DFT results

GaSb (No. 205) by PBEsol -> volume 26.0 Å³ per atom
Mg5RhCu (No. 123) by PBEsol -> volume 18.7 Å³ per atom
La2Y2PSbBi2 (P2/m), -1.2% biaxial strain in the (100) plane by HSE06 -> volume 30.8 Å³ per atom
Ag3Sn5P6 (I-43m) by r2SCAN -> volume 23.3 Å³ per atom
LaIrSb (No. 62) by r2SCAN -> volume 23.4 Å³ per atom
Nd3InC (Pm-3m) by r2SCAN -> volume 27.0 Å³ per atom; vs experiment: volume 26.01 Å³/atom (diffraction)
Mo9Ge (C2/m) by r2SCAN -> volume 15.5 Å³ per atom
LiPdBe2 (No. 225) by r2SCAN -> volume 10.7 Å³ per atom
CoAlB (No. 47) by r2SCAN -> volume 9.7 Å³ per atom
Sr2P6O17 (No. 4) by r2SCAN -> volume 13.3 Å³ per atom; vs experiment: volume 12.90 Å³/atom (diffraction)
RhPCl2 (No. 156) by r2SCAN+rVV10 -> volume 19.7 Å³ per atom
Ta3Nb2 (I4/mmm) by PBEsol -> volume 17.6 Å³ per atom
WTa3Te8 (No. 187), P = 2 GPa by r2SCAN+rVV10 -> volume 25.8 Å³ per atom
CdZn4S5 (I-4) by r2SCAN -> volume 20.6 Å³ per atom
ordered MgCd0.25Hg0.75LaIn (No. 215) by PBEsol -> volume 25.3 Å³ per atom
CaPdGaGe (R3m) by PBEsol -> volume 20.5 Å³ per atom